Computed values

Crystal & Space group & Method & Result & measured \\
\hline
Rb4CuAuP2 & C2/m & r2SCAN+rVV10 shifted to the HSE06 gap & long-wavelength refractive index 2.49; optical dielectric constant 6.20; refractive index at 589 nm 3.00; optical birefringence (λ → ∞) 0.517; optical anisotropy Δn (589 nm) 1.010; lowest photon energy with direct absorption coefficient α$_{dir}$ ≥ 1 μm⁻¹ 2.19 eV & - \\
monoclinic CaNp$_{4}$O$_{12}$ & C2/m & r2SCAN shifted to the HSE06 gap & long-wavelength refractive index 2.16; optical dielectric constant 4.65; refractive index at 589 nm 2.28; optical birefringence (λ → ∞) 0.156; optical anisotropy Δn (589 nm) 0.192; lowest photon energy with direct absorption coefficient α$_{dir}$ ≥ 1 μm⁻¹ 2.57 eV & - \\
monoclinic BiSnS$_{2}$Cl & C2/m & r2SCAN shifted to the HSE06 gap with spin–orbit coupling & long-wavelength refractive index 3.50; optical dielectric constant 12.3; refractive index at 589 nm 3.26; optical birefringence (λ → ∞) 0.771; optical anisotropy Δn (589 nm) 0.611; lowest photon energy with direct absorption coefficient α$_{dir}$ ≥ 1 μm⁻¹ 0.97 eV & - \\
rhombohedral HgZnO$_{2}$ & R$\bar{3}$m & r2SCAN shifted to the HSE06 gap & long-wavelength refractive index 2.35; optical dielectric constant 5.54; refractive index at 589 nm 2.48; optical birefringence (λ → ∞) 0.386; optical anisotropy Δn (589 nm) 0.430; lowest photon energy with direct absorption coefficient α$_{dir}$ ≥ 1 μm⁻¹ 2.97 eV & - \\
tetragonal ErYCu$_{2}$O$_{2}$S$_{2}$ & P4mm & r2SCAN shifted to the HSE06 gap & long-wavelength refractive index 2.48; optical dielectric constant 6.13; refractive index at 589 nm 2.61; optical birefringence (λ → ∞) 0.101; optical anisotropy Δn (589 nm) 0.137; lowest photon energy with direct absorption coefficient α$_{dir}$ ≥ 1 μm⁻¹ 2.72 eV & - \\
monoclinic Li$_{2}$Cu$_{4}$S$_{3}$ & C2/m & r2SCAN shifted to the HSE06 gap & long-wavelength refractive index 2.76; optical dielectric constant 7.62; refractive index at 589 nm 3.18; optical birefringence (λ → ∞) 0.263; optical anisotropy Δn (589 nm) 0.701; lowest photon energy with direct absorption coefficient α$_{dir}$ ≥ 1 μm⁻¹ 1.24 eV & - \\
triclinic C$_{10}$H$_{13}$NOS & P$\bar{1}$ & r2SCAN+rVV10 shifted to the HSE06 gap & long-wavelength refractive index 1.80; optical dielectric constant 3.23; refractive index at 589 nm 1.86; optical birefringence (λ → ∞) 0.466; optical anisotropy Δn (589 nm) 0.564; ν$_{d}$ 16 & - \\
triclinic C$_{16}$H$_{17}$NO$_{3}$S & P$\bar{1}$ & r2SCAN+rVV10 shifted to the HSE06 gap & long-wavelength refractive index 1.79; optical dielectric constant 3.22; refractive index at 589 nm 1.86; optical birefringence (λ → ∞) 0.352; optical anisotropy Δn (589 nm) 0.416; ν$_{d}$ 16 & - \\
orthorhombic bismuth selenoiodide (BiSeI) & Pnma & r2SCAN shifted to the HSE06 gap with spin–orbit coupling & long-wavelength refractive index 3.33; optical dielectric constant 11.1; refractive index at 589 nm 4.01; optical birefringence (λ → ∞) 0.487; optical anisotropy Δn (589 nm) 0.585; lowest photon energy with direct absorption coefficient α$_{dir}$ ≥ 1 μm⁻¹ 1.47 eV & - \\
Ca3Si2O6(OH)2·2H2O & Cc & r2SCAN shifted to the HSE06 gap & long-wavelength refractive index 1.62; optical dielectric constant 2.61; refractive index at 589 nm 1.63; optical birefringence (λ → ∞) 0.015; optical anisotropy Δn (589 nm) 0.015; ν$_{d}$ 70 & refractive index 1.62 (afwillite, powder, mean index) \\
monoclinic phosphoric acid (H$_{3}$PO$_{4}$) & P2$_{1}$/c & r2SCAN+rVV10 shifted to the HSE06 gap & long-wavelength refractive index 1.52; optical dielectric constant 2.30; refractive index at 589 nm 1.52; optical birefringence (λ → ∞) 0.029; optical anisotropy Δn (589 nm) 0.029; ν$_{d}$ 93 & refractive index 1.504 (at 589 nm, middle principal value) \\
Cs4CeSm3S8 & R-3m & r2SCAN+rVV10 shifted to the HSE06 gap & long-wavelength refractive index 2.02; optical dielectric constant 4.08; refractive index at 589 nm 2.07; optical birefringence (λ → ∞) 0.059; optical anisotropy Δn (589 nm) 0.068; lowest photon energy with direct absorption coefficient α$_{dir}$ ≥ 1 μm⁻¹ 4.98 eV & - \\
Na2Zn2TeO6 & C2/m & r2SCAN shifted to the HSE06 gap & long-wavelength refractive index 1.77; optical dielectric constant 3.14; refractive index at 589 nm 1.80; optical birefringence (λ → ∞) 0.083; optical anisotropy Δn (589 nm) 0.088; ν$_{d}$ 44 & - \\
tetragonal OsBe$_{3}$ & I4/mmm & r2SCAN shifted to the HSE06 gap & long-wavelength refractive index 4.03; optical dielectric constant 16.2; refractive index at 589 nm 5.18; optical birefringence (λ → ∞) 0.378; optical anisotropy Δn (589 nm) 1.233; lowest photon energy with direct absorption coefficient α$_{dir}$ ≥ 1 μm⁻¹ 1.84 eV & - \\
rhombohedral Sr$_{2}$CuO$_{2}$F & R$\bar{3}$m & r2SCAN shifted to the HSE06 gap & long-wavelength refractive index 1.78; optical dielectric constant 3.15; refractive index at 589 nm 1.82; optical birefringence (λ → ∞) 0.079; optical anisotropy Δn (589 nm) 0.096; ν$_{d}$ 24 & - \\
C12H16CoN6O2S2 & P-1 & r2SCAN+rVV10 shifted to the HSE06 gap & long-wavelength refractive index 1.77; optical dielectric constant 3.13; refractive index at 589 nm 1.82; optical birefringence (λ → ∞) 0.210; optical anisotropy Δn (589 nm) 0.233; ν$_{d}$ 20 & - \\
monoclinic NaNd$_{2}$OsO$_{6}$ & P2$_{1}$/c & r2SCAN shifted to the HSE06 gap & long-wavelength refractive index 2.13; optical dielectric constant 4.55; refractive index at 589 nm 2.22; optical birefringence (λ → ∞) 0.051; optical anisotropy Δn (589 nm) 0.052; ν$_{d}$ 13 & - \\
monoclinic Mn$_{2}$F$_{7}$ & C2/m & r2SCAN+U shifted to the HSE06 gap & long-wavelength refractive index 1.71; optical dielectric constant 2.91; refractive index at 589 nm 1.84; optical birefringence (λ → ∞) 0.034; optical anisotropy Δn (589 nm) 0.162; lowest photon energy with direct absorption coefficient α$_{dir}$ ≥ 1 μm⁻¹ 2.16 eV & - \\
orthorhombic BaSn$_{2}$IF$_{5}$ & Pmma & r2SCAN shifted to the HSE06 gap & long-wavelength refractive index 2.02; optical dielectric constant 4.06; refractive index at 589 nm 2.11; optical birefringence (λ → ∞) 0.165; optical anisotropy Δn (589 nm) 0.227; ν$_{d}$ 14 & - \\
TlTmSnBr6 & P312 & r2SCAN+rVV10 shifted to the HSE06 gap & long-wavelength refractive index 2.04; optical dielectric constant 4.18; refractive index at 589 nm 2.14; optical birefringence (λ → ∞) 0.056; optical anisotropy Δn (589 nm) 0.067; ν$_{d}$ 15 & - \\
orthorhombic Mg$_{6}$ZnFeO$_{8}$ & Cmmm & r2SCAN+U shifted to the HSE06 gap & long-wavelength refractive index 1.82; optical dielectric constant 3.33; refractive index at 589 nm 1.85; optical birefringence (λ → ∞) 0.009; optical anisotropy Δn (589 nm) 0.011; ν$_{d}$ 40 & - \\
trigonal RbHo(SeO$_{4}$)$_{2}$ & P$\bar{3}$ & r2SCAN shifted to the HSE06 gap & long-wavelength refractive index 1.62; optical dielectric constant 2.62; refractive index at 589 nm 1.64; optical birefringence (λ → ∞) 0.024; optical anisotropy Δn (589 nm) 0.025; ν$_{d}$ 56 & - \\
monoclinic Rb$_{3}$Cd$_{2}$SbO$_{6}$ & C2/m & r2SCAN shifted to the HSE06 gap & long-wavelength refractive index 1.88; optical dielectric constant 3.55; refractive index at 589 nm 1.92; optical birefringence (λ → ∞) 0.062; optical anisotropy Δn (589 nm) 0.069; ν$_{d}$ 30 & - \\
monoclinic Cs$_{2}$RbTlI$_{4}$ & P2/m & r2SCAN shifted to the HSE06 gap with spin–orbit coupling & long-wavelength refractive index 1.85; optical dielectric constant 3.43; refractive index at 589 nm 1.92; optical birefringence (λ → ∞) 0.013; optical anisotropy Δn (589 nm) 0.019; ν$_{d}$ 16 & - \\
Ba2CaBi2 & P-3m1 & r2SCAN+rVV10 shifted to the HSE06 gap & long-wavelength refractive index 3.32; optical dielectric constant 11.1; refractive index at 589 nm 3.83; optical birefringence (λ → ∞) 0.035; optical anisotropy Δn (589 nm) 0.266; lowest photon energy with direct absorption coefficient α$_{dir}$ ≥ 1 μm⁻¹ 1.10 eV & - \\
monoclinic YBiCl$_{6}$ & C2 & r2SCAN shifted to the HSE06 gap with spin–orbit coupling & long-wavelength refractive index 1.93; optical dielectric constant 3.73; refractive index at 589 nm 2.01; optical birefringence (λ → ∞) 0.069; optical anisotropy Δn (589 nm) 0.079; ν$_{d}$ 16 & - \\
FeSn2(CN)6 & P-3 & r2SCAN+rVV10 shifted to the HSE06 gap & long-wavelength refractive index 1.99; optical dielectric constant 3.98; refractive index at 589 nm 2.05; optical birefringence (λ → ∞) 0.102; optical anisotropy Δn (589 nm) 0.115; ν$_{d}$ 25 & - \\
CrTi2V3(PO4)6 & P1 & r2SCAN+U shifted to the HSE06 gap & long-wavelength refractive index 1.79; optical dielectric constant 3.20; refractive index at 589 nm 1.83; optical birefringence (λ → ∞) 0.086; optical anisotropy Δn (589 nm) 0.091; ν$_{d}$ 25 & - \\
trigonal LiGaSnF$_{6}$ & P312 & r2SCAN shifted to the HSE06 gap & long-wavelength refractive index 1.63; optical dielectric constant 2.65; refractive index at 589 nm 1.66; optical birefringence (λ → ∞) 0.007; optical anisotropy Δn (589 nm) 0.005; ν$_{d}$ 32 & - \\
ZnPdF6 & R-3 & r2SCAN shifted to the HSE06 gap & long-wavelength refractive index 1.85; optical dielectric constant 3.42; refractive index at 589 nm 1.91; optical birefringence (λ → ∞) 0.034; optical anisotropy Δn (589 nm) 0.041; ν$_{d}$ 18 & - \\
Sr2CuO2Cl2 & I4/mmm & r2SCAN shifted to the HSE06 gap & long-wavelength refractive index 1.97; optical dielectric constant 3.87; refractive index at 589 nm 2.06; optical birefringence (λ → ∞) 0.254; optical anisotropy Δn (589 nm) 0.356; ν$_{d}$ 12 & electronic permittivity 3.8 (quoted experimental value) \\
Cs2NpBr5Cl & I4mm & r2SCAN+rVV10 shifted to the HSE06 gap & long-wavelength refractive index 1.80; optical dielectric constant 3.25; refractive index at 589 nm 1.84; optical birefringence (λ → ∞) 0.014; optical anisotropy Δn (589 nm) 0.016; ν$_{d}$ 27 & - \\